Measured properties

Researchers measured Eu2O3 (C2/m, powder, 298 K) and found that its formation enthalpy is -1651 kJ/mol.

When LaCl3 (P63/m, 298 K) is measured, the formation enthalpy is -1070 kJ/mol.

Researchers measured HfB2 (P6/mmm, 298 K) and found that its formation enthalpy is -323.3 kJ/mol.

Researchers measured Co2MnAl (Pm-3m, 298 K) and found that its formation enthalpy is -110.4 kJ/mol.

Researchers measured CuTe (Pmmn, powder, 298 K) and found that its formation enthalpy is -23.6 kJ/mol.

When K2S5 (P212121, powder, 298.15 K) is measured, the formation enthalpy is -469 kJ/mol.

Researchers measured Ta2C (P-3m1, powder, 298 K) and found that its formation enthalpy is -200.4 kJ/mol.

When CsO2 (I4/mmm, 298.15 K) is measured, the formation enthalpy is -286.2 kJ/mol.

When UPb3 (Pm-3m, 298 K) is measured, the formation enthalpy is -80.01 kJ/mol.

Researchers measured ThO2 (Fm-3m, 298 K) and found that its formation enthalpy is -1226 kJ/mol.

When CoH2SO5 (C2/c, 298.15 K) is measured, the formation enthalpy is -1199 kJ/mol.

Researchers measured CaAl12O19 (P63/mmc, 298 K) and found that its formation enthalpy is -10720 kJ/mol.

When As2S3 (P21/c, 298 K) is measured, the formation enthalpy is -91.61 kJ/mol.

When Sr2TiO4 (I4/mmm, 298 K) is measured, the formation enthalpy is -2288 kJ/mol.

Researchers measured AlNi (Pm-3m) and found that its formation enthalpy is -132.6 kJ/mol.

When Sr2CoMoO6 (I4/m, powder, 298.15 K) is measured, the formation enthalpy is -2423 kJ/mol.

Researchers measured Ni2Si (Pnma) and found that its formation enthalpy is -141 kJ/mol.

Researchers measured GaRu (Pm-3m, by direct synthesis calorimetry) and found that its formation enthalpy is -70.8 kJ/mol.

Researchers measured C3H7NO2S (P212121) and found that its formation enthalpy is -534.1 kJ/mol.

When Ag3AsS3 (R3c, powder, 298 K) is measured, the formation enthalpy is -111.3 kJ/mol.

Researchers measured CaSn3 (Pm-3m, powder, 298 K) and found that its formation enthalpy is -179.9 kJ/mol.

Researchers measured KF (Fm-3m, 298.15 K) and found that its formation enthalpy is -567 kJ/mol.

When LiH2NO3 (P21/c, 298.15 K) is measured, the formation enthalpy is -676.1 kJ/mol.

Researchers measured Bi2Te3 (R-3m, at 298 K, by electromotive force measurements) and found that its formation enthalpy is -79.1 kJ/mol.

Researchers measured CaFe2O4 (Pnma, 298 K) and found that its formation enthalpy is -1480 kJ/mol.

Researchers measured YOs2 (P63/mmc, powder) and found that its formation enthalpy is -74.4 kJ/mol.

Researchers measured Cu3BiS3 (P212121, at 298 K, by electromotive force measurements) and found that its formation enthalpy is -210 kJ/mol.